First-principles data

When chalcopyrite cadmium tin diarsenide is calculated with r2SCAN+D3, the c33 is 77.4 GPa, the c44 is 35.7 GPa and the c66 is 34.5 GPa.
We ran BLYP on ferrous chromite (space group Fd-3m) and found that its c33 is 241 GPa, its c44 is 87.3 GPa and its c66 is 87.3 GPa. In experiments on FeCr2O4 (Fd-3m), the C44 is 116.7 GPa (chromite, single crystal, 298 K).
We ran OFR2 on B20 cobalt monosilicide and found that its c33 is 410 GPa, its c44 is 128 GPa and its c66 is 128 GPa. Measurements on it find a C44 of 115.9 GPa (single crystal, 300 K).
When cubic boron nitride is calculated with PBE, the c33 is 779 GPa, the c44 is 442 GPa and the c66 is 442 GPa. In experiments on BN (F-43m), the C44 is 480 GPa (cubic).